Simulation summary

Crystal	Space group	Case	expt.	Theory	Remark	Calculated Eg [eV]
CuIn₄Sb	C2/m, monoclinic	-	-	HISS+SOC	-	0.00
ordered KInTe₀.₅S₁.₅	C2/c, monoclinic	-	-	HSE	-	2.59
NdPd2O4	I41/a	-	-	HSE	4f levels left out	0.00
C4H7BrINS2	Cc	-	-	r2SCAN+SOC	-	2.74
ZrNiZnSi2	I-4m2	-	-	PBEsol+DMFT	-	0.00
Ge15Si3Se28S8	P222	-	-	HSEsol	-	1.92
ordered AgCu₂TaTe₀.₅Se₃.₅	Cm, monoclinic	-	-	HSE	-	2.15
POI₃	Pmn2₁, orthorhombic	uniaxially strained by +1% along [001]	-	HSE06+D3	doubtful: the differences between the cells may be largely numerical noise or rounding	3.20
Li₃Y₃MnS₈	R3̄m, rhombohedral	-	-	r²SCAN	-	0.85
ordered Ga₀.₆Al₀.₄As	I4̄m2, tetragonal	biaxial ε∥ = -1%, (001) plane	Ga0.6Al0.4As (alloy, F-43m): band gap 1.92 eV (film, 296 K, band-edge photoluminescence peak energy, composition by AES)	GGA-PBEsol	-	0.97
trilithium hexahydroaluminate (Li₃AlH₆)	P2₁/c, monoclinic	-	-	r²SCAN	-	4.01
calciotantite (CaTa₄O₁₁)	-	structure relaxed at the r²SCAN level	band gap 4.5 eV (optical transmission)	LC-ωPBE	-	10.62
CrThSe₃	Pnma, orthorhombic	-	-	HSE	-	1.62
SrPd₂P₃	P2₁/c, monoclinic	-	-	HSE	-	0.57
Ba3B2N4	P212121	-	-	HSE	-	3.57
YSe₃	Cmcm, orthorhombic	-	-	rev-vdW-DF2	-	0.00